Computed values

SrSnSe2 [P21/c]
functional: hybrid DFT (HSE06)
calculated lowest direct bandgap: 1.54 eV

rhombohedral AlLaO₃
functional: DFT-PBE
calculated smallest valence-to-conduction band gap at the same k-point: 4.071 eV
measured: band gap = 5.6 eV (single crystal, optical measurement)

Bi₂GdLi₂Na [P3̄m1, #164]
functional: DFT (r2SCAN)
formation energy per atom: -0.77 eV atom⁻¹

Mn2SnSe2S2 [Cmmm]
functional: DFT (r2SCAN)
formation energy per atom: -0.77 eV atom⁻¹